Calculated properties

thorium triselenide in P21/m by r²SCAN and r²SCAN+rVV10 → highest polar longitudinal optical phonon frequency 287 cm⁻¹
GdScS2I2 in Pmm2 by r²SCAN+rVV10 shifted to the HSE06 gap → n_a(589 nm) 2.50, refractive index n_b at 589 nm 2.41, n (E ∥ c, λ = 589 nm) 2.35
ZnInGaO4 in R3m, Si on Zn's site by r²SCAN with HSE06 band edges (remark: further charges may be stable) → double donor level (2+/+) above E_v 2.90 eV, double donor level (2+/+) below E_c 0.11 eV, donor level (+/0) below E_c 0.03 eV
InVF4 in C2/c by r²SCAN+U → first moment of the normalized indium partial phonon density of states 64 cm⁻¹, first moment of the normalized vanadium partial phonon density of states 317 cm⁻¹, first moment of the normalized fluorine partial phonon density of states 274 cm⁻¹
ScIrGa3 in Pm-3m by r²SCAN → L* 75, CIE 1976 a* coordinate -2, b* 1, metric chroma C*_ab 2
La5Cu2Ga5 in C2/m by r²SCAN → bare Drude plasma energy 2.58 eV, minimum unscreened plasma energy over polarizations 1.91 eV, energy of the lowest plasmon mode 12.58 eV, −ε′/ε″ (633 nm) 0.18, total solar absorptance of an opaque surface 41 %, visible light transmittance of a 10 nm film 29 %
Ba2YWO6 in C2/m by r²SCAN+U shifted to the HSE06 gap → principal refractive index at 589 nm (axis nearly normal to the ab plane) 2.25, refractive index n at 4° from [100] (λ = 589 nm) 2.32, refractive index n_b at 589 nm 2.33
mercury tetrathiocyanatocobaltate in I-4 by r²SCAN and HSE06 → elastic tensor component C16 -0.7 GPa
SiAs4Se8 in F-43m by r²SCAN+rVV10 and r²SCAN → square of the largest thickness-shear coupling factor k 3.0 %, max. e31,f (clamped film) 0.36 C/m2, highest piezoelectric harvester figure of merit 0.5 GPa
Cu3Ga in I4/mmm by r²SCAN → formation enthalpy -0.10 eV/atom
Sr6GaRu2O12 in C2/m by r²SCAN → μ_Ru 1.32 μ_B
MnSc2O4 in Fd-3m by r²SCAN+U → first moment of the normalized manganese partial phonon density of states 189 cm⁻¹, first moment of the normalized scandium partial phonon density of states 290 cm⁻¹, first moment of the normalized oxygen partial phonon density of states 425 cm⁻¹
Dy3CoGaS7 in P63 by r²SCAN → largest local spin moment inside an atomic sphere, neglecting 4f moments 2.42 μ_B, energy difference E_non-AM − E_AM between the most stable non-altermagnetic and altermagnetic orders -19 meV per magnetic atom
La5Pd2Au5 in C2/m by r²SCAN → mean atomic volume 25.7 Å^3/atom
CsNdS2 in P63/mmc by r²SCAN+rVV10 → energy offset between the first and second valence bands 0.00 eV
Ca2MnPt3Ge4 in P-4m2 by r²SCAN → product of resistivity and electron mean free path along the least favourable axis 46.2 ×10⁻¹⁶ Ω m², degree of transport spin polarisation 17 %
discandium carbide in Fd-3m by r²SCAN → bare Drude plasma energy 1.34 eV, energy of the lowest plasmon mode 12.73 eV, total solar absorptance of an opaque surface 59 %, visible light transmittance of a 10 nm film 39 %, mean imaginary part of the interband dielectric function from 800 to 2500 nm 15
In3P2Sb in I-4m2, at 2 GPa by r²SCAN (remark: without LO-TO splitting) → highest optical phonon frequency at Γ 317 cm⁻¹; vs lab value: In3P2Sb (alloy, F-43m): highest zone-centre phonon 295 cm⁻¹ (film, room-temperature Raman scattering)
Fr2CoMnS4 in Fddd by r²SCAN+rVV10 → mean atomic volume 29.4 Å^3/atom
Pd5InAl2 in I4/mmm by r²SCAN → nearest-neighbour Pd–Al distance 2.55 Å, nearest-neighbour Pd–In distance 2.89 Å
Au2O(SeO3)2 in Pba2 by r²SCAN with spin–orbit coupling (remark: The undoped crystal's own electrons and holes change the coefficient by 10 μV/K or more up to 10¹⁸ per cm³ at 900 K, and the second set's often at heavier doping and lower temperature too. Those values hang on the gap, and on giving electrons and holes the same relaxation time. r2SCAN usually makes a gap too narrow. HSE06 gives these bands a gap of 3.03 eV; The holes are so heavy that they may hop rather than move in bands, which the calculation assumes) → thermopower S (undoped, a direction, 900 K) -883 μV/K, undoped b-axis Seebeck coefficient at 900 K -1024 μV/K, thermoelectric power of the undoped crystal parallel to the c axis at 900 K -952 μV/K
Sr2ScAlS5 in Cmc21 by r²SCAN → mean LO phonon frequency ω_LO 34 meV
CsSrPSe4 in P21/m by r²SCAN+rVV10 → Cs 5p orbital occupancy per atom 6.0, occupied Cs 5p band center relative to the valence band maximum -7.85 eV, P 3p orbital occupancy per atom 3.0, Se 4p orbital occupancy per atom 4.8, occupied Se 4p band center relative to the valence band maximum -1.78 eV
La3Au4Si2 in C2/m by r²SCAN → absorption cross section per unit volume of a small sphere in water from 400 to 700 nm 22 μm²/μm³, absorption cross section per unit volume of a small sphere in water from 700 to 1350 nm 5.3 μm²/μm³
GdNbO4(010) [C2/c]/NdNbO4(010) [C2/c] by r²SCAN+rVV10 → work of interfacial separation 2.05 J/m², minimum interfacial distance 2.39 Å, interfacial dipole energy 0.0961 eV
ZrTa2Te6 in C2/m by r²SCAN+rVV10 → Drude plasma frequency 3.35 eV, v_F,rms 4.49 ×10⁵ m/s, bulk resistivity × electron mean free path 20.8 ×10⁻¹⁶ Ω m², smallest intraband plasma frequency 1.63 eV, maximum plasma frequency 4.04 eV, figure of merit ρλ along the optimal transport axis 14.8 ×10⁻¹⁶ Ω m²
Ir3Ga2B in Pmm2 by PET-OMat-S (machine-learned potential) → formation enthalpy -0.32 eV/atom
Nb2AlC(0001) [P63/mmc]/AlInP2(112) [P-4m2] [zincblende (110)] by r²SCAN+rVV10 → minimum interfacial distance 2.47 Å, interfacial dipole energy 0.56 eV
Hf2PtAu3 in P4mm by r²SCAN → DOS at the Fermi level (SOC included) 0.22 per eV per atom
Zr2ZnC in P63/mmc by PET-MAD-S 1.6 (machine-learned potential) → formation enthalpy -0.65 eV/atom
Rb3Na2LiI6 in C2/m by r²SCAN+rVV10 → calculated direct gap E_g^dir 4.30 eV, calculated SOC-corrected band gap 3.98 eV
MnP2O7 in P21/c by r²SCAN+U → calculated direct gap E_g^dir 2.11 eV